formula & space group & system & method & remark & result & experimental value \\
\hline
cubic ThO2 & - & at 6 GPa & DFT (PBEsol) & - & lowest zone-centre optic mode frequency (negative when imaginary) 305.9 cm-1; mean phonon thermal conductivity κph at a temperature of 300 K 25.97 W/(m·K); average lattice thermal conductivity of the isotopically pure crystal at 300 K 26.00 W/(m·K) & ThO2 (Fm-3m) at ambient pressure: thermal conductivity 14 W/(m K) (300 K) \\
BaSr3O4 & Pm-3m & at 6 GPa & DFT (PBEsol) & - & lowest zone-centre optic mode frequency (negative when imaginary) 67.76 cm-1; mean phonon thermal conductivity κph at a temperature of 300 K 6.473 W/(m·K); average lattice thermal conductivity of the isotopically pure crystal at 300 K 6.489 W/(m·K) & - \\
Pt2CuGa & Pmmm & - & MACE-MPA-0 (machine-learned potential) & - & lowest zone-centre optic mode frequency (negative when imaginary) 73.08 cm-1 & - \\
Mg2Hg2Se3Te & P3m1 & +2% biaxial strain in the (0001) plane & vdW-DF3-opt1 & - & lowest zone-centre optic mode frequency (negative when imaginary) 17.28 cm-1 & - \\
purple gold (AuAl2) & - & -0.5% biaxial strain in the (111) plane & EAM (force field) & - & lowest zone-centre optic mode frequency (negative when imaginary) 158.1 cm-1 & - \\
In3AlP3As & R3m & - & SevenNet-0 (machine-learned potential) & - & lowest zone-centre optic mode frequency (negative when imaginary) 35.41 cm-1 & - \\
ZrNbSi2Sb2 & P4mm & - & DFT (PBEsol) & - & lowest zone-centre optic mode frequency (negative when imaginary) 114.8 cm-1 & - \\
LiRuBi2O6 & R3 & - & DFT (PBEsol) & not the ground state & lowest zone-centre optic mode frequency (negative when imaginary) 87.99 cm-1 & - \\
Mg3BN3 & P4/mmm & - & DFT (PBEsol) & - & lowest zone-centre optic mode frequency (negative when imaginary) 145.3 cm-1; mean phonon thermal conductivity κph at a temperature of 300 K 15.90 W/(m·K); κ_lat ⊥ c at 300 K 17.92 W/(m·K); κph ∥ c at 300 K 11.87 W/(m·K); average lattice thermal conductivity of the isotopically pure crystal at 300 K 16.37 W/(m·K) & - \\
GaBP2 & P3m1 & - & PET-OMAD-S (machine-learned potential) & - & lowest zone-centre optic mode frequency (negative when imaginary) 109.5 cm-1; mean phonon thermal conductivity κph at a temperature of 300 K 51.40 W/(m·K); κ_lat ⊥ c at 300 K 55.49 W/(m·K); κph ∥ c at 300 K 43.22 W/(m·K); average lattice thermal conductivity of the isotopically pure crystal at 300 K 54.53 W/(m·K) & - \\
AgTaSe3 & Cmcm & - & PET-OMat-S (machine-learned potential) & - & lowest zone-centre optic mode frequency (negative when imaginary) 20.66 cm-1 & - \\
Al2SeSI2 & P-1 & - & rVV10 & doubtful: it relaxed to a cell whose proportions differ from the given one's by over 8% & lowest zone-centre optic mode frequency (negative when imaginary) 30.46 cm-1 & - \\
IrIn6 & P4/mmm & at 4 GPa & DFT (PBEsol) & - & lowest zone-centre optic mode frequency (negative when imaginary) 43.13 cm-1 & - \\
C4F12P2 & P-1 & at 0.5 GPa & HSE06+D3(BJ) & - & lowest zone-centre optic mode frequency (negative when imaginary) 19.07 cm-1 & - \\
UAl3 & Pm-3m & - & SevenNet-0 (machine-learned potential) & not the ground state & lowest zone-centre optic mode frequency (negative when imaginary) 126.0 cm-1 & - \\
Cu2InGaSe3S & P1 & - & SevenNet-0 (machine-learned potential) & - & lowest zone-centre optic mode frequency (negative when imaginary) 52.26 cm-1 & - \\
Ti2AlSi & P4/mmm & - & HSE12 & - & lowest zone-centre optic mode frequency (negative when imaginary) 265.6 cm-1 & - \\
HfSn2PtS8 & C2/m & +3% biaxial strain in the (100) plane & PET-OMAD-S (machine-learned potential) & - & lowest zone-centre optic mode frequency (negative when imaginary) 18.34 cm-1 & - \\
ZrIn2Ga & I4/mmm & - & DFT (r2SCAN) & - & lowest zone-centre optic mode frequency (negative when imaginary) 86.48 cm-1 & - \\
Ag3AsS2Te2 & C2 & - & DFT (r2SCAN) & - & lowest zone-centre optic mode frequency (negative when imaginary) 32.68 cm-1 & - \\
In5GaP4Sb2 & C222 & - & hybrid DFT (HSE06) & - & lowest zone-centre optic mode frequency (negative when imaginary) 49.11 cm-1 & - \\
Na4H2O2BrCl & Pm & - & DFT (PBEsol) & - & lowest zone-centre optic mode frequency (negative when imaginary) 63.05 cm-1; ⟨ε∞⟩ 2.641; zero-frequency electronic refractive index (directional average) 1.625 & - \\
Na2CdSiSe2Te2 & C2 & - & DFT (r2SCAN) & - & lowest zone-centre optic mode frequency (negative when imaginary) 48.06 cm-1; ⟨ε∞⟩ 6.034; zero-frequency electronic refractive index (directional average) 2.457 & - \\
wolframite-type ScTaO4 & - & +2% uniaxial strain along [100] & DFT (PBEsol) & - & lowest zone-centre optic mode frequency (negative when imaginary) 111.3 cm-1; ⟨ε∞⟩ 5.114; zero-frequency electronic refractive index (directional average) 2.261 & - \\